First-principles data

PBE gives ordered Cs0.8Rb0.2Au [I4/m, no. 87] a density of 5.32 g/cc, a formation energy ΔE_cp relative to the most competing phases of 10 meV atom⁻¹ and a cohesive energy per atom of 2.19 eV atom⁻¹.
PBEsol predicts that L12 Ni3Si (uniaxial strain ε = -1.6% along [110]) has a cell volume per atom of 10.3 Å3/atom.
GFN1-xTB (tight binding) predicts that B2PN [Pmc21] has a cell volume per atom of 8.8 Å3/atom.
r²SCAN+D3(BJ) predicts that Bi2Te3-type In2Te3 (using the Sb2Te3 cell parameters) has a mean NN distance of 2.941 angstrom and a ⟨d⟩ from the In site to its 6 NNs of 3.029 angstrom.
r2SCAN gives Mn3Se4 [Cmmm, no. 65] a density of 5.37 g/cc, a formation energy ΔE_cp relative to the most competing phases of 27 meV atom⁻¹, a cohesive energy per atom of 3.63 eV atom⁻¹ and a density of states at the Fermi level of 0.30 per eV per atom.
G0W0 with spin-orbit coupling gives KHBr2 [P4/mbm] a calculated band gap of 7.02 eV.
r²SCAN+rVV10 gives Zn2PCl [I-42d] a density of 3.81 g/cc, a formation energy ΔE_cp relative to the most competing phases of 23 meV atom⁻¹ and a cohesive energy per atom of 2.73 eV atom⁻¹.
PET-OMAD-S (machine-learned potential) predicts that Ga3AlP4 [P3m1] has an elastic stiffness constant C44 of 36.05 GPa, a Poisson's ratio (Hill) of 0.266, an empirical-model Hv of 6.559 GPa, an aggregate compressional wave velocity V_P of 6.067 km/s, a S-wave velocity of the polycrystalline material of 3.427 km/s and a Debye temperature Θ_D from the average sound velocity of 416.6 K.
r²SCAN+U predicts that RbMoO2 [R-3m, no. 166] has a density of 5.99 g/cc and a formation energy ΔE_cp relative to the most competing phases of 79 meV atom⁻¹.
r²SCAN+D3(BJ) predicts that Sb2SeTe2 [R3m, no. 160] (uniaxial strain ε = -1% along [11-20]) has a unit-cell parameter a of 4.193 angstrom, a length of lattice vector c of 30.26 angstrom, a density of 6.289 g/cc, a mean NN distance of 2.939 angstrom, a shortest Sb–neighbor distance in the first coordination shell of 2.813 angstrom and a first-shell Sb bond distance (max.) of 3.172 angstrom.
Experiment gives PbGeS3 (monoclinic, P21/c) a band gap of 2.57 eV. HSE06 gives PbGeS3 [Pnma, no. 62] a calculated band gap of 1.11 eV.
WC gives zinc-blende Si0.5Ge0.5 (under biaxial strain of -0.5% in the (001) plane) an effective mass of electrons of 0.26 m_e.
LAK predicts that CuAg2Sn [Fm-3m, no. 225] has a heat of formation of 0.22 eV atom⁻¹.
r²SCAN+rVV10 gives SrZnCl4 [I41/a, no. 88] a density of 3.28 g/cc, a formation energy ΔE_cp relative to the most competing phases of -9 meV atom⁻¹ and a cohesive energy per atom of 3.67 eV atom⁻¹.
Experimentally, FeS2 (pyrite, Pa-3) at ambient pressure has a thermal conductivity of 37.9 W/(m K) (273 K). PET-OMAD-S (machine-learned potential) gives marcasite FeS2 (under 10 GPa) a mean κ_lat (T = 300 K) of 89.75 W/m·K and an isotopically pure lattice thermal conductivity κ_pure at 300 K, averaged over x, y and z of 96.50 W/m·K.
r²SCAN+rVV10, averaged at 300 K gives ZrSnO4 [P2/c, no. 13] an avg. m_h* of 2.88 m_e.
r2SCAN gives RbNiFeF6 [F-43m, no. 216] a density of 4.18 g/cc, a formation energy ΔE_cp relative to the most competing phases of 28 meV atom⁻¹ and a cohesive energy per atom of 4.30 eV atom⁻¹.
r2SCAN predicts that wurtzite ZnS (under biaxial strain of +2.25% in the (0001) plane) has a ΔE vs. the undeformed cell of 9.709 meV atom⁻¹ and an average in-plane normal stress (+ tensile, − compressive) of 3.491 GPa.
rev-vdW-DF2 predicts that a two-dimensional (2D) nanosheet of CdCl2 [R-3m, no. 166] (thickness 1 layer) has a cleavage energy of 0.19 J m-2.
r2SCAN predicts that Li4PCl [I41/amd, no. 141] has a heat of formation of -1.16 eV atom⁻¹.
Experiment gives Lu3InN (Pm-3m) a volume of 20.39 Å³/atom (diffraction). PET-OMAD-S (machine-learned potential) predicts that antiperovskite Lu3InN [Pm-3m] has a cell volume per atom of 19.9 Å3/atom.
PBEsol predicts that La3PbTe4 [Pm-3m, no. 221] (remark: doubtful) has an enthalpy of mixing ΔH_mix from the Fm-3m end members LaTe and PbTe of 35.02 meV atom⁻¹.
r²SCAN+rVV10 gives a two-dimensional (2D) nanosheet of 2H-MoTe2 [P63/mmc, no. 194] (3 layers thick) a cleavage energy of 0.38 J m-2.
PBEsol+D3 gives B1 CaS an effective mass of electrons of 0.38 m_e.
PBEsol predicts that WTiC2 [P-4m2, no. 115] has a ρ_ph(300 K) in the ab plane of 22.52 μΩ-cm, a c-axis ρ_e-ph at 300 K of 39.45 μΩ-cm, an electron-phonon coupling constant λ of 0.584 and an electronic MFP λ_e (T = 300 K) of 4.611 nm.
r2SCAN gives KCoH3 [Pm-3m, no. 221] a magnetization of 0.24 T and an energy gain of the FM state over the most stable alternative spin configuration of 144 meV per magnetic atom.
MACE-MPA-0 (machine-learned potential) gives TiW2 [P-3m1, no. 164] an elastic stiffness constant C44 of 111.7 GPa, a Poisson's ratio (Hill) of 0.331, an aggregate compressional wave velocity V_P of 5.164 km/s, a S-wave velocity of the polycrystalline material of 2.594 km/s and a Debye temperature Θ_D from the average sound velocity of 343.1 K.
G0W0 from r²SCAN predicts that vacancy-ordered double perovskite Rb2SnBr6 [Fm-3m] has a lowest direct r2SCAN+G0W0 bandgap of 3.51 eV and a minimum direct gap minus fundamental gap from G0W0 on top of r2SCAN of 0.00 eV.
In experiments on ZrO2 (monoclinic, P21/c) at ambient pressure, the smallest direct gap is 5.3 eV (electron energy loss spectroscopy). HSE06@PBE gives monoclinic ZrO2 [P21/c] (at 3 GPa) a calculated direct band gap of 5.726 eV.
PBE predicts that the (010) face of ordered Hf0.5Zr0.5O2 [P21/m, no. 11] (5.4 Å thick) has a γ_surf of 1.58 J m-2.
optB86b-vdW predicts that a two-dimensional (2D) nanosheet of BiSbTe3 [R3m, no. 160] (thickness 1 layer) has a surface ionisation energy of 5.24 eV.
r2SCAN gives EuVHO2 [P4/mmm, no. 123] a density of 7.07 g/cc, a formation energy ΔE_cp relative to the most competing phases of -13 meV atom⁻¹, a cohesive energy per atom of 5.26 eV atom⁻¹ and a density of states at the Fermi level of 0.46 per eV per atom.